monoclinic ordered Au$_2$Sn$_{0.5}$Si$_{0.5}$Bi$_2$ [Pm]
functional: PBEsol
frequency of the lowest Γ-point optical mode (negative values denote imaginary frequencies): 11.58 cm-1

tetragonal NbNi$_2$Ag [P4/mmm]
functional: MACE-MPA-0 (machine-learned potential)
frequency of the lowest Γ-point optical mode (negative values denote imaginary frequencies): 95.27 cm-1

tetragonal Al$_3$BN$_2$P$_2$ [P$\bar{4}$m2], biaxially strained by +2.4% in the (001) plane, cell otherwise fixed
functional: PET-OMat-S+D3(BJ) (machine-learned potential)
frequency of the lowest Γ-point optical mode (negative values denote imaginary frequencies): 174.0 cm-1

CsRb2InI6 [R3]
functional: r2SCAN
frequency of the lowest Γ-point optical mode (negative values denote imaginary frequencies): 25.12 cm-1
average high-frequency dielectric constant: 3.052
n$_{avg}$ (long-wavelength limit, mean over directions): 1.747

rhombohedral barium fluorotitanate (BaTiF$_6$) [R$\bar{3}$m]
functional: r2SCAN+D3(BJ)
frequency of the lowest Γ-point optical mode (negative values denote imaginary frequencies): -44.66 cm-1
average high-frequency dielectric constant: 2.545
n$_{avg}$ (long-wavelength limit, mean over directions): 1.595
optical birefringence (extraordinary minus ordinary): 0.042

BaLiN [I4mm]
functional: SevenNet-l3i5 (machine-learned potential)
frequency of the lowest Γ-point optical mode (negative values denote imaginary frequencies): -151.0 cm-1

orthorhombic trifluorophosphine (PF$_3$) [Ama2], at a pressure of 1.5 GPa
functional: rVV10
frequency of the lowest Γ-point optical mode (negative values denote imaginary frequencies): 68.71 cm-1

monoclinic ZrS$_2$Br$_2$ [C2/m], biaxially strained by +2% in the (001) plane, cell otherwise fixed
functional: rVV10
frequency of the lowest Γ-point optical mode (negative values denote imaginary frequencies): 56.24 cm-1

tetragonal LaPdGe$_2$Si [I4mm], (100)-plane biaxial strain: -1%
functional: r2SCAN
frequency of the lowest Γ-point optical mode (negative values denote imaginary frequencies): 93.61 cm-1

RhAl3S6 [R-3]
functional: PET-OMat-S (machine-learned potential)
frequency of the lowest Γ-point optical mode (negative values denote imaginary frequencies): 142.1 cm-1

monoclinic copper diphosphide (CuP$_2$) [P2$_1$/c]
functional: PBEsol
frequency of the lowest Γ-point optical mode (negative values denote imaginary frequencies): 92.41 cm-1
lattice thermal conductivity at 300 K, averaged over x, y and z: 4.086 W m⁻¹ K⁻¹
Tr(κ$_L$)/3 at 300 K with zero isotopic mass variance: 4.099 W m⁻¹ K⁻¹
expt.: thermal conductivity = 3.57 W/(m K) (single crystal, along a, 300 K, less the electrons' part, steady-state comparative method)

cubic Pt$_3$Rh [Pm$\bar{3}$m]
functional: HSE06
frequency of the lowest Γ-point optical mode (negative values denote imaginary frequencies): 133.6 cm-1

hexagonal Hf$_2$GaN [P6$_3$/mmc]
functional: r2SCAN
frequency of the lowest Γ-point optical mode (negative values denote imaginary frequencies): 58.65 cm-1

monoclinic ScBrI$_2$ [C2/m], at a pressure of 1.5 GPa
functional: LDA
frequency of the lowest Γ-point optical mode (negative values denote imaginary frequencies): 45.28 cm-1

orthorhombic Mg$_2$CuAl [Amm2]
functional: PET-OMAD-S (machine-learned potential)
frequency of the lowest Γ-point optical mode (negative values denote imaginary frequencies): 100.3 cm-1

orthorhombic Be$_2$Cd$_3$STe$_4$ [Imm2], at a pressure of 4 GPa
functional: PBEsol
frequency of the lowest Γ-point optical mode (negative values denote imaginary frequencies): 18.35 cm-1

cubic ordered Mg$_{0.25}$Cd$_{0.75}$O [P$\bar{4}$3m]
functional: r2SCAN
frequency of the lowest Γ-point optical mode (negative values denote imaginary frequencies): 79.57 cm-1

tetragonal ordered Mg$_{0.5}$Zn$_{0.5}$RhN [P4/mmm]
functional: PET-OMAD-S (machine-learned potential)
frequency of the lowest Γ-point optical mode (negative values denote imaginary frequencies): 66.62 cm-1

Mg8SeSTe6 [Pm], -2% uniaxial strain along [010]
functional: PBEsol
frequency of the lowest Γ-point optical mode (negative values denote imaginary frequencies): 36.19 cm-1

tetragonal BaFeRhP$_2$ [I$\bar{4}$m2]
functional: r2SCAN
frequency of the lowest Γ-point optical mode (negative values denote imaginary frequencies): 86.23 cm-1

hexagonal Ni$_3$Sn [P6$_3$/mmc], -1.2% [1$\bar{1}$00] uniaxial strain
functional: r2SCAN
frequency of the lowest Γ-point optical mode (negative values denote imaginary frequencies): 103.5 cm-1

cubic V$_3$W$_5$ [Im$\bar{3}$m]
functional: PBEsol
frequency of the lowest Γ-point optical mode (negative values denote imaginary frequencies): 148.1 cm-1
λ$_e$-ph: 0.206
electron mean free path at 300 K: 19.21 nm

cubic dimagnesium silicide (Mg$_2$Si) [Fm$\bar{3}$m], biaxially strained by +3% in the (110) plane, cell otherwise fixed
functional: PBEsol+D3(BJ)
frequency of the lowest Γ-point optical mode (negative values denote imaginary frequencies): 241.6 cm-1

orthorhombic V$_2$Al [Cmcm], (010)-plane biaxial strain: +2%
functional: PBEsol
frequency of the lowest Γ-point optical mode (negative values denote imaginary frequencies): 139.5 cm-1

rhombohedral CdY$_2$SiO$_6$ [R$\bar{3}$], at the lattice parameters of CdLa$_2$SiO$_6$
functional: SevenNet-l3i5 (machine-learned potential)
frequency of the lowest Γ-point optical mode (negative values denote imaginary frequencies): 106.8 cm-1

hexagonal Ni$_3$In$_2$Sn [P6/mmm]
functional: HISS
frequency of the lowest Γ-point optical mode (negative values denote imaginary frequencies): 87.02 cm-1

hexagonal RbBC [P6$_3$/mmc]
functional: PBEsol
frequency of the lowest Γ-point optical mode (negative values denote imaginary frequencies): 65.74 cm-1
R at 589 nm: 25.56 %
refractive index at a wavelength of 589 nm: 2.190
optical extinction coefficient at a wavelength of 589 nm: 1.262
refractive index at a wavelength of 193 nm: 1.986
optical extinction coefficient at a wavelength of 193 nm: 0.834

hexagonal Y$_2$AgAuTe [P$\bar{6}$m2]
functional: HISS
frequency of the lowest Γ-point optical mode (negative values denote imaginary frequencies): 50.61 cm-1

orthorhombic zinc aluminate (ZnAl$_2$O$_4$) [Cmcm]
functional: PBEsol
frequency of the lowest Γ-point optical mode (negative values denote imaginary frequencies): 56.82 cm-1
average high-frequency dielectric constant: 3.838
n$_{avg}$ (long-wavelength limit, mean over directions): 1.959
expt.: ZnAl2O4 (gahnite (spinel)): refractive index = 1.805 (single crystal, at 589 nm, natural mineral)

hexagonal ZrNb$_2$AlC$_2$ [P6$_3$/mmc]
functional: PBEsol
frequency of the lowest Γ-point optical mode (negative values denote imaginary frequencies): 67.54 cm-1
300 K lattice-scattering resistivity in the basal plane: 13.13 μΩ·cm
c-axis ρ$_e$-ph at 300 K: 62.96 μΩ·cm
λ$_e$-ph: 0.236
electron mean free path at 300 K: 11.68 nm

tetragonal Cs$_2$AuH$_5$ [I4mm]
functional: r2SCAN
frequency of the lowest Γ-point optical mode (negative values denote imaginary frequencies): 49.35 cm-1
average high-frequency dielectric constant: 2.945
n$_{avg}$ (long-wavelength limit, mean over directions): 1.716

rhombohedral LaY$_2$Al$_9$ [R$\bar{3}$m]
functional: PBEsol
frequency of the lowest Γ-point optical mode (negative values denote imaginary frequencies): 89.17 cm-1
300 K lattice-scattering resistivity in the basal plane: 30.67 μΩ·cm
c-axis ρ$_e$-ph at 300 K: 42.07 μΩ·cm
λ$_e$-ph: 0.322
electron mean free path at 300 K: 6.771 nm